Calculated properties

crystal & symmetry & case & method & result & measured \\
\hline
lautite (CuAsS) & - & - & DFT-r2SCAN & vibrational entropy (50 K) 10.8 J/(mol K); vibrational entropy (100 K) 32.7 J/(mol K); vibrational entropy (200 K) 69.9 J/(mol K); vibrational entropy (298 K) 96.3 J/(mol K); vibrational entropy (600 K) 146.1 J/(mol K); vibrational entropy (1000 K) 183.9 J/(mol K) & standard entropy = 109 J/(mol K) (298 K, EMF with Cu+ solid electrolyte) \\
hexagonal Zn15Nb & P-6m2 & - & DFT-r2SCAN & energy above hull 61 meV/atom; cohesive energy 1.78 eV/atom; states at Fermi level 0.40 per eV per atom; unenhanced Sommerfeld coefficient 15.2 mJ/(mol K²); density 7.67 g/cm³ & - \\
tetragonal VNi2AgS4 & P-42m & +2% (001) biaxial strain & PBEsol+DMFT & electronic heat capacity coefficient γ 57.168 mJ/(mol K²) & - \\
monoclinic EuBaF4 & P21/m & - & r2SCAN, quasi-harmonic to first order, at constant pressure, with the electrons' part, if any & heat capacity at constant pressure at 300 K by r2SCAN 144.6 J/(mol K) & - \\
tetragonal Fe3CrZr4 & P4/mmm & - & PBEsol+DMFT & electronic heat capacity coefficient γ 32.280 mJ/(mol K²) & - \\
monoclinic TiZrAs2O & C2/m & - & PBEsol+DMFT & electronic heat capacity coefficient γ 3.025 mJ/(mol K²) & - \\
1T-VSeS & - & - & r2SCAN+rVV10 & energy above hull 40 meV/atom; cohesive energy 4.52 eV/atom; states at Fermi level 0.31 per eV per atom; unenhanced Sommerfeld coefficient 2.22 mJ/(mol K²); density 4.70 g/cm³ & - \\
MnFeNi2B4 & Pmm2 & - & r2SCAN, harmonic, at constant volume & harmonic heat capacity at 298 K by r2SCAN 144.0 J/(mol K) & - \\